DFT results

| compound | space group | system | lab value | method | remark | result |
|---|---|---|---|---|---|---|
| BaSn2 | P-3m1 | - | volume 34.65 Å³/atom (293 K, diffraction) | r2SCAN | - | volume per atom 35.9 Å^3/atom |
| rock-salt sodium fluoride | - | ε_[111] = +1%, uniaxial | unstrained NaF (NaCl structure, Fm-3m): band gap 11.6 eV | GW (G0W0 from PBE) | - | calculated VBM–CBM gap 10.52 eV |
| SrPd2Al2 | I4/mmm | wavelength: 633, thickness: 10 | - | PBEsol | - | smallest principal value of ħω_p 5.59 eV; reflectance (633 nm) 79 %; plasmonic figure of merit −ε′/ε″ at 633 nm 1.96; color coordinate L* 87; red–green coordinate a* -4; CIE b* 24 |
| MoRuSi | F-43m | - | - | PET-OMAD-S (machine-learned potential) | - | polycrystalline shear modulus in the Voigt-Reuss-Hill approximation 75.35 GPa; Young's modulus (Voigt–Reuss–Hill average) 203.3 GPa; elastic constant C11 301.2 GPa; elastic constant C12 186.2 GPa; elastic constant C44 90.28 GPa; Poisson's ratio (Voigt–Reuss–Hill average) 0.349 |
| C11b TaNi2 | - | - | volume 13.11 Å³/atom (diffraction) | rev-vdW-DF2 | - | volume per atom 13.0 Å^3/atom |
| LiCoAlO4 | C2/c | - | - | r²SCAN+U | - | calculated VBM–CBM gap 1.94 eV |
| galena (lead sulphide) | Fm-3m | - | volume 26.06 Å³/atom (250 K, diffraction) | PBEsol | - | volume per atom 25.7 Å^3/atom |
| HfZrNi2Sn2 | P-4m2 | - | - | PBEsol | - | calculated density 9.355 g/cm³; ⟨dNN⟩ 2.618 Å; mean separation ⟨d⟩ between hafnium and its 4 closest neighbors 2.614 Å; mean separation ⟨d⟩ between zirconium and its 4 closest neighbors 2.628 Å |
| CsInSe2 | I-42d | - | - | r²SCAN+rVV10 | - | volume per atom 35.1 Å^3/atom |
| Eu2PdTl | P4/mmm | - | - | r2SCAN | the magnetic order is undecided | net magnetic moment μ 0.00 μB/atom |
| sanmartinite (zinc tungsten oxide) | - | P_O defect (2-fold site), on 1 of 16 sublattice sites | - | PBEsol | - | ΔE_sub 5.91 eV |
| Sr2OsH6 | Fm-3m | - | - | G0W0 from HSE06 | - | smallest direct quasiparticle gap from G0W0 on top of HSE06 4.53 eV; smallest vertical gap relative to the band gap Eg, both from HSE06-based G₀W₀ 0.02 eV |